BaAg6Bi2 [P4/mmm] | r2SCAN+rVV10 | atomic volume 24 A^3/atom
potassium palladium sulfide K2PdS2 [Cmc21] | vdW-DF-C09 | atomic volume 24 A^3/atom
gallium vanadate [F-43m] | LDA+U | atomic volume 22 A^3/atom
AtKO6Pt [P312] | DFT (r2SCAN) | atomic volume 16 A^3/atom
barium palladium oxide BaPdO3 [P63mc] | DFT (r2SCAN) | atomic volume 15 A^3/atom
LaPdCuZn [R3m] | hybrid DFT (HSE06) | atomic volume 20 A^3/atom
CdSe [P3221] | rVV10 | atomic volume 26 A^3/atom [expt.: CdSe (P63mc): volume 28.05 Å³/atom (diffraction)]
Cu3MgFe2O8 [R-3m] | DFT (r2SCAN) | atomic volume 10 A^3/atom
WAl5 intermetallic [P6322] | DFT (r2SCAN) | atomic volume 15 A^3/atom
strontium palladium copper germanide SrPdCuGe2 [I-4m2], external pressure of 8 GPa | DFT-LDA | atomic volume 17 A^3/atom
zirconium gallium silicide Zr5Ga2Si [I4/mcm] | DFT (r2SCAN) | atomic volume 20 A^3/atom
TiAl2 intermetallic [P63/mmc] | DFT (r2SCAN) | atomic volume 16 A^3/atom [expt.: TiAl2 (Cmmm): volume 16.09 Å³/atom (diffraction)]
Cs2I6Po [Fm-3m] | DFT (PBEsol) | atomic volume 45 A^3/atom [expt.: volume 45.52 Å³/atom (diffraction)]
Co3HfIn3Ir3Lu2 [Imm2] | hybrid DFT (HSE06) (remark: not the ground state) | atomic volume 17 A^3/atom
yttrium hafnium nitride YHfN [P-6m2] | DFT (r2SCAN) | atomic volume 18 A^3/atom
copper gallium titanium selenide Cu3GaTiSe4 [P-43m] | hybrid DFT (HSE06) | atomic volume 24 A^3/atom